Calculated properties

* hexagonal-diamond Ge in P63/mmc, -2% uniaxial strain along [1-100]: HSE computed band-gap energy 0.3 eV
* MgCr2O2(PO4)2 in P-1, no. 2: HSE computed band-gap energy 1.2 eV
* Al2Si2O7 in C2/c, no. 15: r2SCAN+rVV10 computed band-gap energy 6.1 eV
* GaTeBr in Pmn21, no. 31: HSE06+D3 computed band-gap energy 2.7 eV
* Ca5CdPb3 in P63/mcm: HSE computed band-gap energy 0.0 eV
* Na3Bi2MnS6 in C2/m, no. 12: HSE computed band-gap energy 0.5 eV
* rutile SnO2 in P42/mnm, +1.5% shear strain between [100] and [001]: DD-r2SCANH computed band-gap energy 3.7 eV; vs measured: unstrained SnO2 (P42/mnm): band gap = 3.47 eV (298 K)
* ScAl2F9 in P-3m1: evGW0@r2SCAN computed band-gap energy 12.5 eV
* CaBi3O6 in R-3, no. 148: r²SCAN computed band-gap energy 0.0 eV
* LiCuPaS3 in P21/m, no. 11: HSE computed band-gap energy 0.8 eV
* mercuric chloride in Pnma, no. 62, structure from r2SCAN with the rVV10 vdW correction: HISS computed band-gap energy 4.8 eV; vs measured: band gap = 4.4 eV
* RaSiAs2 in I-42d, no. 122: r2SCAN+rVV10 computed band-gap energy 0.9 eV
* C16H24N6O8 in P-1, no. 2: HSE computed band-gap energy 5.0 eV
* Ni2In-type strontium hydride: HSE computed band-gap energy 2.2 eV
* BaEuAl4O8 in P-31m, no. 162: HSE computed band-gap energy 2.2 eV
* ordered Ga0.6Al0.4N in I-4m2, no. 119: HSE computed band-gap energy 3.8 eV; vs measured: Ga0.6Al0.4N (alloy, wurtzite, P63mc): band gap = 4.22 eV (film, 295 K, optical transmission)